DFT results

r2SCAN predicts that PbSiO₄ (space group I4₁/amd, tetragonal) has a density-of-states mass of the electrons of 0.20 mₑ, an electron mass in the lightest direction of 0.20 mₑ, an electron mass in the heaviest direction of 0.21 mₑ, an electrons' distance to the next band at their edge of 2.04 eV, a density-of-states mass of the holes of 4.51 mₑ and a hole mass in the lightest direction of 2.50 mₑ.

r²SCAN+rVV10 gives HgMg₂Sb₂ (space group P3m1, trigonal) a shear modulus of 12 GPa and a Young's modulus of 33 GPa.

r²SCAN+rVV10 gives CsMnTe2 (space group I-4m2) an energy of formation of -0.8 eV per atom.

r²SCAN+U predicts that K2VF4 (space group I4/mmm) has a density of 3.06 g/cm³ and an energy above competing phases of -2 meV/atom.

HSE06 gives MgRb₂SiS₄ (space group Fddd, orthorhombic) a calculated least direct gap of 4.50 eV.

PBEsol gives rocksalt LaS (space group Fm3̄m, cubic) (biaxially strained by +1% in the (001) plane) a volume of 25 Å³ per atom. When unstrained LaS (Fm-3m) is measured, the volume is 24.24 Å³/atom (diffraction).

r2SCAN gives MgAlB4 (space group P6/mmm) a density of 2.94 g/cm³, an energy above competing phases of -30 meV/atom, a cohesive energy of 5.19 eV/atom and a states at Fermi level of 0.11 per eV per atom.

PBE gives BeB₂H₂ (space group P3̄m1, trigonal) an energy of formation of 0.4 eV per atom.